1. strontium zinc germanide Sr3Zn3Ge2 (Cmcm, orthorhombic): DFT (r2SCAN) computed band gap 0.00 eV
2. Cd-Rh-Ni-Sn compound CdRhNiSn (F-43m, cubic): MACE-MPA-0 (machine-learned potential) formation energy from the elements -0.18 eV atom⁻¹
3. strontium silver fluoride SrAgF4 (I4/mcm, tetragonal), T/K = 300: DFT (r2SCAN) median phonon MFP for thermal transport 42 nm, median vg (heat carriers) 2.3 km/s, median phonon lifetime (heat-carrying modes) 17 ps
4. Fe-Al compound Fe3Al8 (C2/c, monoclinic): DFT (r2SCAN) largest atomic magnetic moment 1.18 μB, μ_0M_s 0.00 T, abs((N_↑ − N_↓)/(N_↑ + N_↓)) at EF 0.00 %, magnetic energy difference ΔE = E_other − EFM (lowest-energy other order) -53 meV per magnetic atom
5. ordered Cd0.5Zn0.5Te0.25Se0.75 (C2, monoclinic), (11-1) slab, CdSe termination above ZnSe, from the bulk band edges: hybrid DFT (HSE06) E_vac − E_CBM 4.23 eV
6. V-Rh compound VRh5 (Cmmm, orthorhombic): hybrid DFT (HSE06) computed band gap 0.00 eV
7. barium copper hafnium selenide Ba2Cu2HfSe5 (C2/m, monoclinic), (10-1) slab, Cu termination above Se, from the bulk band edges: r²SCAN+rVV10 E_vac − E_VBM 4.63 eV
8. Ni-Pt-Sn compound Ni5PtSn2 (I4/mmm, tetragonal): DFT (r2SCAN) (remark: metallic, and in good metals electrons carry most of the heat) K/G 2.22, longitudinal speed of sound 5.21 km/s, shear-wave speed cs 2.77 km/s, Debye velocity 3.09 km/s, Debye temperature 388 K, theoretical minimum κL 1.1 W/(m·K)
9. Ce6Mg23C (Fm-3m): DFT (r2SCAN) volume-normalised absorption cross-section of a small spherical particle in water over 400–700 nm 15 μm²/μm³, volume-normalised absorption cross-section of a small spherical particle in water over 700–1350 nm 3.9 μm²/μm³
10. La-Ni-In compound La3Ni4In2 (C2/m, monoclinic): DFT (r2SCAN) elastic stiffness constant C46 -0.3 GPa
11. HgAsP (C2, monoclinic): r²SCAN+rVV10 modulus of rigidity 13.8 GPa, modulus of elasticity in tension 36.3 GPa, Poisson coefficient 0.32, ρ_calc 7.53 g cm⁻³, incompressibility K 29.0 GPa, universal anisotropy index A^U 5.3
12. Ti-Ir-Zn compound Ti11Ir4Zn9 (Cmmm, orthorhombic), 193Ir Mössbauer resonance: DFT (r2SCAN) Ir Mössbauer isomer shift with respect to iridium metal 2.17 mm/s
13. Ta-Ru compound TaRu7 (P-6m2, hexagonal), T/K = 300: DFT (r2SCAN) (remark: metallic, and in good metals electrons carry most of the heat; the lattice part leaves out scattering by electrons, so may be too high) electronic thermal conductivity from the Wiedemann–Franz law at 300 K 31 W/(m·K), phononic part of the thermal conductivity for heat flow along the crystallographic a axis 12 W/(m·K), κL along b 12 W/(m·K), lattice thermal conductivity along [001] 14 W/(m·K)
14. LaPd2P2 (P4/nmm): DFT (r2SCAN) (remark: metallic, and in good metals electrons carry most of the heat) K/G 2.51, longitudinal speed of sound 5.13 km/s, shear-wave speed cs 2.62 km/s, Debye velocity 2.94 km/s, Debye temperature 333 K, theoretical minimum κL 0.84 W/(m·K)
15. C4H8MnN2O6 (C2/c, monoclinic): r²SCAN+U+rVV10 B0 23 GPa
16. MgGeTe2 (R-3m, rhombohedral), vacant Ge site, at the chemical potential limit most favorable to the defect: r²SCAN+rVV10 with HSE06 band edges (remark: further charges may be stable; Its formation energy is below zero at every Fermi level, so either the crystal takes up this defect in bulk, or a competing phase that would limit it isn't listed) energy of formation for net charge 0 with the electron chemical potential at the VBM -0.16 eV, energy of formation for net charge -1 with the electron chemical potential at the VBM -0.15 eV, energy of formation for net charge -2 with the electron chemical potential at the VBM -0.15 eV
17. Mg2OSe (Pmmn), Tm on Mg's site, site 2a at 0.25 0.25 0.17: r²SCAN with HSE06 band edges (remark: further charges may be stable) PL band width W(300 K) for hole capture by the 0 state 0.39 eV
18. ordered Hf0.25Zr0.75Se0.25Te1.75 (Pm, monoclinic), Bi at the Te position (site 5 of 7), 1 out of 14: r²SCAN+D3(BJ) average DOS within approximately ±0.4 eV of the Fermi level 0.274 states/eV per atom
19. In0.733Ru0.267Sb (F-43m), random alloy: r²SCAN+rVV10 mixing energy per atom (ΔE_mix) 69.4 meV per atom, enthalpic interaction parameter 0.710 eV per shared site, net spin moment ms 0.00 μ_B/atom, ρ_calc 6.10 g cm⁻³, volume in excess of the Vegard's law prediction -0.4 %
20. 5H-BaCrO3: SevenNet-0 (machine-learned potential) (remark: not the ground state) mean atomic volume 13.4 Å^3/atom
21. lithium beryllium phosphide LiBeP (P4/nmm, tetragonal), conduction-band electrons: HSE06 + SOC S (900 K, doping 1e+18 cm⁻³) -548 μV/K, S (900 K, doping 1e+19 cm⁻³) -353 μV/K, S (900 K, doping 1e+20 cm⁻³) -187 μV/K, S (900 K, doping 1e+21 cm⁻³) -135 μV/K
22. AgMgAsO4 (I-4, tetragonal): DFT (r2SCAN) αe 2.39, electron polaron binding energy 107 meV, polaronic electron mass 0.69 m0, αh 11.1, average LO phonon energy 43 meV
23. La4Ge2Te (I-42d, tetragonal): DFT (r2SCAN) site-projected magnetic moment of La 0.15 μB
24. P_Si at the rough SiO2/Si(001) interface, sheet concentration of 0.84×10¹⁴ atoms/cm²: DFT (r2SCAN) (remark: another sort of site lies lower; a nearly equal site gives another shift; an idealized interface; this method failed its lab check) ΔE_seg (bulk Si → interface) -0.10 eV
25. CuPS3 (P4_2/mnm, tetragonal), p-type conduction: r²SCAN + SOC (remark: The undoped crystal's own electrons and holes change the coefficient by 10 μV/K or more up to 10¹⁸ per cm³ at 900 K, and the second set's often at heavier doping and lower temperature too. Those values hang on the gap, and on giving electrons and holes the same relaxation time. r2SCAN usually makes a gap too narrow) S (600 K, doping 1e+18 cm⁻³) 760 μV/K, S (600 K, doping 1e+19 cm⁻³) 562 μV/K, S (600 K, doping 1e+20 cm⁻³) 365 μV/K, S (600 K, doping 1e+21 cm⁻³) 180 μV/K
26. B2NP (Pmc2_1, orthorhombic), biaxial ε∥ = -3.6%, (100) plane: PET-OMAD-S (machine-learned potential) strain energy Es 47.03 meV per atom, mean in-plane normal stress in the tension-positive convention -25.06 GPa
27. AuAsO4 (C2/c, monoclinic): hybrid DFT (HSE06) computed minimum direct energy gap 3.79 eV, computed fundamental gap including spin–orbit effects 3.76 eV, computed minimum direct band gap with spin-orbit coupling 3.83 eV
28. SrTiO3(110)/Sb2S3(100) junction: r²SCAN+rVV10 separation work 0.554 J/m^2, shortest nearest-neighbor distance across the interface 2.86 Å, interface dipole 0.232 eV
29. hexagonal GST-147, (0001) slab, Te termination above Sb, Te and Ge, from the bulk band edges: hybrid DFT (HSE06) E_vac − E_VBM 4.64 eV
30. C5H6BiCl4N (Cc): r²SCAN+rVV10 mean atomic volume 15.1 Å^3/atom [experiment: volume = 15.42 Å³/atom (298 K, diffraction)]
31. thulium nickel phosphide TmNiP (P6_3/mmc, hexagonal): DFT (r2SCAN) B0 139 GPa
32. CaGa2SiO6 (Cc): HSEsol computed band gap 5.15 eV